First-principles data

Mg2PN3 in Cmc21, -1.2% uniaxial strain along [010] | revTPSS | calculated E_gap: 3.79 eV; vs expt.: unstrained Mg2PN3 (Cmc21): band gap 5.3 eV (powder, N K-edge X-ray emission and absorption spectroscopy)
CaRb6Cl8 in R-3 | r2SCAN + SOC | VB spin splitting: 0.00 meV | linear spin-splitting coefficient for holes: 0.00 eV Å | spin splitting ΔCB: 0.00 meV | SOC-induced spin-splitting parameter α (conduction band): 0.00 eV Å
alpha-RuP4 in P21/c, neutral P vacancy, site 4e at 0.22 0.19 0.75, P-rich | r²SCAN | E_f (unrelaxed): 3.46 eV | ΔM_net: 1 μB
VCo2Se4 in Cm | r²SCAN | local magnetic moment on V: 1.42 μB
W2CuLaO8 (100) surface in P-1, terminated by O over O and LaO, from the bulk band edges | HSE | surface EA: 2.88 eV
SrVO(PO4) in C2/c | r2SCAN + SOC | net spin magnetization: 0.24 T
Y2Ge2O7 in P-1 | r2SCAN shifted to the HSE06 gap | RI at 589 nm (39° from the c axis): 1.85 | refractive index at 589 nm for light polarized at 27° to b: 1.86 | refractive index at 589 nm for light polarized at 35° to a: 1.87
Sm2MnGa6 in Fm-3m | r²SCAN | vib. free energy (50 K): 27 meV per atom | vib. free energy (100 K): 23 meV per atom | vib. free energy (200 K): 2 meV per atom | vib. free energy (298 K): -30 meV per atom | vib. free energy (600 K): -172 meV per atom | vib. free energy (1000 K): -420 meV per atom
SnAu3CuSc in R3m | PET-MAD-S 1.6 (machine-learned potential) | highest phonon frequency at q = 0 for the cell used in the calculation: 255.2 1/cm
Ta2MgN4 in Cmcm, n-type carriers | r2SCAN + SOC (remark: The undoped crystal's own electrons and holes change the coefficient by 10 μV/K or more up to 10¹⁸ per cm³ at 900 K, and the second set's often at heavier doping and lower temperature too. Those values hang on the gap, and on giving electrons and holes the same relaxation time. r2SCAN usually makes a gap too narrow. HSE06 gives these bands a gap of 1.29 eV) | absolute Seebeck coefficient S(T = 600 K) at doping level N = 1e+18 cm⁻³: -573 μV/K | absolute Seebeck coefficient S(T = 600 K) at doping level N = 1e+19 cm⁻³: -377 μV/K | absolute Seebeck coefficient S(T = 600 K) at doping level N = 1e+20 cm⁻³: -189 μV/K | absolute Seebeck coefficient S(T = 600 K) at doping level N = 1e+21 cm⁻³: -64 μV/K
C22H24N4NiO8 in P-1 | r2SCAN+rVV10 | cell volume per atom: 9.2 Å^3/atom
CuSbS3 in R-3, Co incorporated on the Cu sublattice, at the defect's most favorable μ limit | r2SCAN+rVV10 with HSE06 band edges (remark: further charges may be stable) | midgap formation energy: 0.16 eV
ZrCdRbCsO4 in I-4 | r²SCAN (remark: doubtful) | orientationally averaged effective hole mass (harmonic average): 2.885 m0
Bi2AgSbS5 in Cmc21 | r2SCAN+rVV10 | bulk-to-shear modulus ratio: 2.39 | longitudinal sound velocity: 3.14 km s⁻¹ | S-wave velocity VS: 1.63 km s⁻¹ | mean sound velocity vm: 1.82 km s⁻¹ | Debye temperature: 187 K | κ_min: 0.42 W/(m·K)
Al2Ca5Sb in I4/mcm | r²SCAN | E_form: -0.51 eV per atom
SrNi2Cu4 in I4/mmm | r²SCAN | shear modulus G: 42.6 GPa | Young modulus: 114 GPa | Poisson's ratio: 0.33 | density: 7.77 g/cc | bulk modulus of elasticity: 113 GPa | AU: 0.76
AuSbO3 in C2/m | r²SCAN | bulk modulus: 77 GPa
CaGaH5 in P21, +3% biaxial strain in the (001) plane, other dimensions held | HSE (remark: without LO-TO splitting) | highest Γ-point phonon frequency: 1921 1/cm
lithium cyanide (LiCN) in R3m | G0W0+BSE | Eb (lowest direct exciton): 2.618 eV | E_opt (first bright exciton): 6.350 eV | refractive index n at 589 nm with electron-hole interaction: 1.526
Mg2Ca3Ba2 in Cmmm | r2SCAN+rVV10 | elongation of the Wulff shape: 1 | degree of flatness of the equilibrium particle shape: 1.536 | area fraction of the dominant facet family in the Wulff shape: 36 % | area-weighted mean surface energy from the Wulff construction: 0.46 J m-2 | formation energy of a 5-nanometer particle: 0.146 eV per atom | Wadell sphericity of the Wulff polyhedron: 0.89
BiBa4SbO in I4mm | r2SCAN+rVV10 and r2SCAN | dominant Raman mode frequency: 70 1/cm | area % of the strongest Raman peak: 35 | Raman efficiency of the strongest peak: 1200 ×10⁻⁹ per cm per sr | differential Raman cross section per unit volume summed over all lines: 3600 ×10⁻⁹ per cm per sr | mean optical dielectric constant: 8.36
Al4Ga3AuLa2 in P-4m2 | r²SCAN | L* value: 82 | CIELAB a*: 0.00 | colour coordinate b*: 2 | C*: 2
SnPdTe4 in P2/m | r2SCAN+rVV10 | mean energy of the filled tellurium 5s states measured from the Fermi level: -11.51 eV | Te 5p PDOS per atom integrated over occupied states: 4.1 | mean energy of the filled tellurium 5p states measured from the Fermi level: -3.20 eV
V3TiN2 in Imma | PET-OMAD-S (machine-learned potential) (remark: doubtful: the cell and its end members may not have kept one structure) | mixing enthalpy with respect to P42/mnm Ti2N and P42/mnm V2N: 17.37 meV per atom